| Compound | Space group | Case | Functional | Remark | Magnetic moment per atom [Bohr magnetons per atom] | measured |
|---|---|---|---|---|---|---|
| Co₃Ni | #166 | under biaxial strain of +3% in the (0001) plane | AM05 | - | 1.4 | - |
| V₃CP | #63 | - | DFT (PBEsol) | - | 0.0 | - |
| Cd₅Mn(OH)₂Cl₁₀ | #166 | - | HSE06+D3 | - | 0.2 | - |
| FeSi-type PdAl | - | - | r2SCAN meta-GGA | - | 0.0 | - |
| Eu3TcO6 | R-3 | - | r2SCAN meta-GGA | - | 2.2 | - |
| CdTcO₄ | #15 | - | r2SCAN meta-GGA | - | 0.0 | - |
| cotunnite hafnium oxide | - | - | r2SCAN meta-GGA | - | 0.0 | - |
| ScNb2Mn3 | P4/mmm | at 4 GPa | r2SCAN-L | doubtful: the cells may be in different spin or electronic states, so their differences needn't come from the stated change | 0.7 | - |
| TaMo₂N₃ | #156 | - | r2SCAN meta-GGA | - | 0.0 | - |
| YCoAl | #189 | - | r2SCAN meta-GGA | - | 0.0 | - |
| CuF3 | C2/m | - | PBEsol+D3 | - | 0.5 | - |
| Cd2BeTe3 | Cmc21 | - | HSE06 hybrid DFT | - | 0.0 | - |
| Dy₂ScInO | #123 | - | HSEsol | - | 2.2 | - |
| Ti2Nb | P21/m | - | r2SCAN meta-GGA | - | 0.1 | - |
| MnTiVSe₄ | #8 | - | r2SCAN meta-GGA | - | 0.0 | - |
| barium chromate(V) | #166 | under biaxial strain of +0.75% in the (101̄0) plane | r2SCAN+SOC | - | 0.2 | - |
| Co₂MnSn | #225 | - | r2SCAN meta-GGA | - | 1.3 | saturation moment per atom = 1.27 μB (saturation magnetisation) |
| gadolinium(III) telluride | #62 | - | HISS | - | 2.8 | - |
| Sc₃N₂ | #164 | - | rev-vdW-DF2 | - | 0.0 | - |
| Mn4ZnSSeTe3 | Cm | - | HSE06 hybrid DFT | not the ground state | 2.0 | - |
| Bi₃Ga₅O₁₂ | #3 | - | r2SCAN meta-GGA | - | 0.0 | - |
| Ba₅GaRh₂O₁₁ | #62 | - | r2SCAN meta-GGA | - | 0.2 | - |
| nickel monophosphide | #61 | - | r2SCAN meta-GGA | - | 0.0 | - |
| LaMn₂GeSi | #107 | ferromagnetically ordered | PBEsol+SOC | - | 0.7 | - |